Calculated properties

Calculations on monoclinic ScAlSe3 [Pm, monoclinic] with rev-vdW-DF2 yield a mean atomic volume of 25.5 Å^3/atom.

With DFT (PBEsol), we obtain for Heusler TiCu2In [Fm-3m] a mean atomic volume of 14.7 Å^3/atom. When TiCu2In (Fm-3m) is measured, the volume is 15.05 Å³/atom (diffraction).

Calculations on delafossite silver indium oxide (biaxially strained by +4.5% in the (0001) plane) with DFT (PBEsol) yield a bulk modulus of 98 GPa.

Calculations on PbTe [P-6m2] with DFT (PBEsol) yield a crystallographic density Dx of 8.245 g/cm³, an avg. NN distance rNN of 3.249 Å, an a of 4.334 Å, a c-axis length of 4.146 Å and an average distance from the Pb site to its 6 nearest neighbors of 3.249 Å. Measurements on PbTe (NaCl-type, Fm-3m) find a density of 8.219 g/cm³.

With DFT (PBEsol), we obtain for Zr2CN [P-6m2] an a of 3.214 Å, a c-axis length of 10.98 Å, a crystallographic density Dx of 7.047 g/cm³ and an avg. NN distance rNN of 2.283 Å.

With r2SCAN meta-GGA, we obtain for orthorhombic CsGa3Ge3Te2 [Amm2, orthorhombic] a net spin moment of 0.00 μ_B/atom.

Calculations on trigonal Zn4FeScO7 [P3m1, trigonal] with r2SCAN+U yield a formation energy with respect to competing phases of 18 meV atom⁻¹.

Calculations on trigonal Al (aluminum) [P-3m1, trigonal] with r2SCAN meta-GGA yield a net spin moment of 0.00 μ_B/atom.